[r²SCAN+D4] (C2H3N)2(Br2) in C2/m, no. 12: atomic volume = 13.8 Å3/atom
[GFN1-xTB (tight binding)] WMoSe2S2 in P-6m2, no. 187, periodic 2/2 multilayer: atomic volume = 18.2 Å3/atom
[r²SCAN+rVV10] Zn3Ga2Si3N8 in P-4, no. 81: atomic volume = 10.4 Å3/atom
[r2SCAN] NaLi2P in Fm-3m: atomic volume = 15.2 Å3/atom
[LDA] Pt, pressurized to 10 GPa: atomic volume = 14.4 Å3/atom; vs experimental value: Pt (Fm-3m) at ambient pressure: volume = 15.09 Å³/atom (diffraction)
[PBE] BaCO3 in R3m, no. 160, uniaxially strained by +1.5% along [0001]: atomic volume = 15.8 Å3/atom; vs experimental value: unstrained BaCO3 (Pnma): volume = 15.19 Å³/atom (diffraction)
[PBE+D3(BJ)] AlB3N4 in P-4m2, no. 115, -2.25% equibiaxial strain in (100): atomic volume = 6.6 Å3/atom
[r2SCAN] Ba2Mg2WSb2O12 in P312: atomic volume = 15.3 Å3/atom
[r²SCANh] BaSb2O6 in P-31m, no. 162: atomic volume = 15.7 Å3/atom; vs experimental value: volume = 15.59 Å³/atom (294 K, diffraction)
[r2SCAN] KPt3(CN)7 in Ama2, no. 40: atomic volume = 18.9 Å3/atom
[PBEsol] ordered AlP0.25Sb0.75 in R3m, no. 160: atomic volume = 27.0 Å3/atom
[r²SCAN+rVV10] CsCu6P2 in P4/mmm, no. 123: atomic volume = 17.5 Å3/atom
[PBEsol] hcp Cd, pressurized to 3 GPa: atomic volume = 20.2 Å3/atom; vs experimental value: Cd (P63/mmc) at ambient pressure: volume = 21.59 Å³/atom (diffraction)
[r2SCAN] NaNCO in R3m, no. 160: atomic volume = 13.8 Å3/atom; vs experimental value: volume = 13.93 Å³/atom (diffraction)
[PBEsol] TiN, +0.5% equibiaxial strain in (110): atomic volume = 9.4 Å3/atom; vs experimental value: unstrained TiN (Fm-3m): volume = 9.51 Å³/atom (diffraction)
[rev-vdW-DF2] Heusler LuPd2Sn: atomic volume = 19.0 Å3/atom; vs experimental value: volume = 18.34 Å³/atom (diffraction)